First-principles data

| compound | symmetry | system | functional | remark | result | measured |
|---|---|---|---|---|---|---|
| RbLaSe<sub>2</sub> | #194 | - | r2SCAN+rVV10 | - | Rb-site V<sub>zz</sub> -4.32 ×10²¹ V/m²; EFG asymmetry parameter η at the Rb site 0.00; magnitude of the Rb quadrupole coupling constant 14.0 MHz; highest-frequency Rb NQR line 6.98 MHz; La-site V<sub>zz</sub> 4.19 ×10²¹ V/m²; EFG asymmetry parameter η at the La site 0.00 | - |
| double perovskite cesium sodium iron chloride | #225 | - | rev-vdW-DF2 | - | computed min. direct gap 0.75 eV | optical gap = 2.48 eV (at 90 K, by optical absorption, on a single crystal) |
| yttrium orthoscandate (YScO<sub>3</sub>) | #73 | oxygen vacancy, 16f site at (0.12, 0.11, 0.16), most favorable growth conditions for the defect | r2SCAN with HSE06 band edges | further charges may be stable | defect formation energy at mid-gap -1.30 eV | - |
| K<sub>2</sub>ScPuO<sub>4</sub> | #10 | - | r2SCAN meta-GGA | - | computed bandgap 0.76 eV | - |
| tetragonal HgCdTe<sub>2</sub>(112) [zincblende (110)]/cubic CeO<sub>2</sub>(110) interface, lattice match 2 | - | - | r2SCAN+rVV10 with HSE06 band edges | - | valence band lineup (HgCdTe<sub>2</sub> measured from CeO<sub>2</sub>) 2.52 eV; conduction band lineup (HgCdTe<sub>2</sub> measured from CeO<sub>2</sub>) -0.522 eV | - |
| Bi<sub>3</sub>Sb<sub>2</sub>Te<sub>2</sub> | #12 | - | r2SCAN+rVV10 | - | Bi 6s orbital occupancy per atom 1.9; occupied Bi 6s band centre relative to E<sub>F</sub> -11.38 eV; Bi 6p orbital occupancy per atom 2.8; Sb 5s orbital occupancy per atom 1.7; occupied Sb 5s band centre relative to E<sub>F</sub> -9.54 eV; Sb 5p orbital occupancy per atom 3.3 | - |
| Cu<sub>3</sub>POSe<sub>3</sub> | #8 | selenium self-interstitial, optimal growth conditions for forming the defect | r2SCAN with HSE06 band edges | - | formation energy (charge -2, Fermi level at VBM) 3.91 eV | - |
| Mg4ZnSn3 | P4/mmm | - | r2SCAN meta-GGA | - | unscreened Drude plasma frequency ħω_p 8.83 eV; lowest unscreened intraband plasma energy over electric-field directions 6.47 eV; lowest-energy plasmon 12.67 eV; quasi-static Q<sub>LSPR</sub> (−ε<sub>1</sub>/ε<sub>2</sub>) at 633 nm 1.1; solar absorptance of an opaque sample 16 %; visible light transmission (VLT) through a 10 nm film 15 % | - |
| C<sub>10</sub>H<sub>15</sub>NO<sub>2</sub>S | #4 | - | r2SCAN+rVV10 | - | energy above hull (E<sub>hull</sub>) 183 meV atom⁻¹; cohesive energy 4.52 eV atom⁻¹; density 1.41 g cm⁻³ | - |
| Cs<sub>2</sub>Rb<sub>2</sub>HgSb<sub>2</sub> | #166 | - | r2SCAN+rVV10 | - | average Bader charge of Cs 0.70 e; average Bader charge of Rb 0.74 e; average Bader charge of Hg -0.49 e; average Bader charge of Sb -1.19 e | - |
| ordered NbW<sub>1.5</sub>Mo<sub>0.5</sub> | #74 | - | r2SCAN meta-GGA | - | ε<sub>2</sub>^inter(3 eV) 21; ε<sub>2</sub>^inter(5 eV) 26 | - |
| junction between GaN and Al<sub>x</sub>Ga<sub>1−x</sub>N (x = 0.3125) on a (0001) AlN substrate | - | - | HSE06 with spin–orbit coupling | - | conduction band lineup (Al<sub>0.3125</sub>Ga<sub>0.6875</sub>N measured from GaN) 0.368 eV; computed bandgap of GaN 3.32 eV; computed bandgap of Al<sub>0.3125</sub>Ga<sub>0.6875</sub>N 3.97 eV | - |
| Bi2FeTiO6 | C2/c | - | r2SCAN+U | - | m<sub>h</sub>* along b 9.5 mₑ; valence-band hole effective mass at an angle of 6° to a 43 mₑ | - |
| iron rhodium (FeRh) | #51 | - | PBEsol+SOC | not the ground state | net magnetic moment μ 0.93 μB per atom | FeRh (CsCl-type, Pm-3m): saturation moment per atom = 1.85 μB (polycrystal, 52.0 at.% Rh; high-temperature ferromagnetic phase, extrapolated to 0 K, magnetization) |
| Ca<sub>2</sub>GaSi<sub>3</sub> | #44 | - | phonons alone in r2SCAN, at 300 K | - | electronic mean free path ℓ at T = 300 K calculated with r²SCAN 6.3 nm | - |
| Mn<sub>3</sub>Co<sub>2</sub>(001) | #15 | 11.7-Å-thick slab | DFT (PBEsol) | doubtful | work function 4.48 eV | - |